Within a learned potential, harmonic, on a structure that the potential relaxed and DFT didn't, RbLiAl2Se4 [Ima2] is found to have an upper-to-lower edge frequency ratio of the lowest phonon band gap (machine-learning potential, 1 if no gap) of 1.04, an EZP (ML potential) of 36.6 meV/atom and a vibrational entropy at 298 K from a machine-learning potential of 284.0 J/(mol K).
Within PET-MAD, harmonic (on a structure that the potential relaxed and DFT didn't), TlSr2PoO6 [P21/c] is found to have an upper-to-lower edge frequency ratio of the lowest phonon band gap (machine-learning potential, 1 if no gap) of 1.02, an EZP (ML potential) of 45.4 meV/atom, a vibrational entropy at 298 K from a machine-learning potential of 275 J/(mol K) and a MLIP harmonic CV(298 K) of 217 J/(mol K).
Within a learned potential, harmonic, on a structure that the potential relaxed and DFT didn't, Pt4SiH2 [I4/mmm] (element: H) is found to have an upper-to-lower edge frequency ratio of the lowest phonon band gap (machine-learning potential, 1 if no gap) of 1.39, an EZP (ML potential) of 50.8 meV/atom, a vibrational entropy at 298 K from a machine-learning potential of 191.1 J/(mol K), a hydrogen phonon band centre from a machine-learned interatomic potential of 524 1/cm and a MLIP-predicted per-axis RMS thermal displacement of H atoms at 298 K of 0.216 Å.
BaRu2Sb2 [I4/mmm] (element: Sb) was studied in PET-OMAD, harmonic (on a structure that the potential relaxed and DFT didn't), where its upper-to-lower edge frequency ratio of the lowest phonon band gap (machine-learning potential, 1 if no gap) equals 1, its EZP (ML potential) equals 26.1 meV/atom, its vibrational entropy at 298 K from a machine-learning potential equals 197.5 J/(mol K), its MLIP harmonic CV(298 K) equals 119.0 J/(mol K), its antimony phonon band centre from a machine-learned interatomic potential equals 147 1/cm and its MLIP-predicted per-axis RMS thermal displacement of Sb atoms at 298 K equals 0.099 Å.
Within a learned potential, harmonic, on a structure that the potential relaxed and DFT didn't, Y3Cu3Sb4 [I-43d] (element: Sb) is found to have an upper-to-lower edge frequency ratio of the lowest phonon band gap (machine-learning potential, 1 if no gap) of 1, an EZP (ML potential) of 26.1 meV/atom, a vibrational entropy at 298 K from a machine-learning potential of 367 J/(mol K), an antimony phonon band centre from a machine-learned interatomic potential of 129 1/cm and a MLIP-predicted per-axis RMS thermal displacement of Sb atoms at 298 K of 0.074 Å.
RuIrInSn3 [R3m] was studied in PET-MAD, harmonic, on a structure that the potential relaxed and DFT didn't, where its upper-to-lower edge frequency ratio of the lowest phonon band gap (machine-learning potential, 1 if no gap) equals 1, its EZP (ML potential) equals 21.4 meV/atom and its vibrational entropy at 298 K from a machine-learning potential equals 255.0 J/(mol K).
Sr3RuC4N4 [P1] was studied in a learned potential, harmonic, on a structure that the potential relaxed and DFT didn't, where its upper-to-lower edge frequency ratio of the lowest phonon band gap (machine-learning potential, 1 if no gap) equals 1.32, its EZP (ML potential) equals 83.4 meV/atom and its vibrational entropy at 298 K from a machine-learning potential equals 287 J/(mol K).
Within PET-MAD, harmonic (on a structure that the potential relaxed and DFT didn't), Ba2SrSnN [R-3m] is found to have an upper-to-lower edge frequency ratio of the lowest phonon band gap (machine-learning potential, 1 if no gap) of 1.12, an EZP (ML potential) of 22.1 meV/atom, a vibrational entropy at 298 K from a machine-learning potential of 223.5 J/(mol K) and a MLIP harmonic CV(298 K) of 120.0 J/(mol K).
Within a learned potential, harmonic, on a structure that the potential relaxed and DFT didn't, Hf6RuBi2 [P-62m] (element: Ru, at: L) is found to have an upper-to-lower edge frequency ratio of the lowest phonon band gap (machine-learning potential, 1 if no gap) of 1.08, an EZP (ML potential) of 20.5 meV/atom, a vibrational entropy at 298 K from a machine-learning potential of 386.1 J/(mol K), a lowest phonon at L (negative if imaginary) by a learned potential of 39 cm⁻¹, a ruthenium phonon band centre from a machine-learned interatomic potential of 137 1/cm and a MLIP-predicted per-axis RMS thermal displacement of Ru atoms at 298 K of 0.094 Å.
tetragonal thallium indium diselenide (TlInSe2) [I4/mcm] (element: Tl) was studied in a learned potential, harmonic, on a structure that the potential relaxed and DFT didn't, where its upper-to-lower edge frequency ratio of the lowest phonon band gap (machine-learning potential, 1 if no gap) equals 1.24, its EZP (ML potential) equals 20.0 meV/atom, its vibrational entropy at 298 K from a machine-learning potential equals 189.6 J/(mol K), its thallium phonon band centre from a machine-learned interatomic potential equals 41 1/cm and its MLIP-predicted per-axis RMS thermal displacement of Tl atoms at 298 K equals 0.176 Å.
bismuth selenide (Bi2Se3) [R-3c] was studied in PET-MAD, harmonic (on a structure that the potential relaxed and DFT didn't), where its upper-to-lower edge frequency ratio of the lowest phonon band gap (machine-learning potential, 1 if no gap) equals 1, its EZP (ML potential) equals 17.7 meV/atom, its vibrational entropy at 298 K from a machine-learning potential equals 243.0 J/(mol K) and its MLIP harmonic CV(298 K) equals 122.0 J/(mol K). Experimentally, Bi2Se3 (R-3m) has a standard entropy of 240 J/(mol K) (298 K, value quoted from thermochemical handbooks) and a heat capacity of 124.3 J/(mol K) (298 K).
NaBa3SbO6 [R-3c] (element: Sb) was studied in a learned potential, harmonic, on a structure that the potential relaxed and DFT didn't, where its upper-to-lower edge frequency ratio of the lowest phonon band gap (machine-learning potential, 1 if no gap) equals 1.04, its EZP (ML potential) equals 51.6 meV/atom, its vibrational entropy at 298 K from a machine-learning potential equals 274 J/(mol K), its antimony phonon band centre from a machine-learned interatomic potential equals 239 1/cm and its MLIP-predicted per-axis RMS thermal displacement of Sb atoms at 298 K equals 0.060 Å.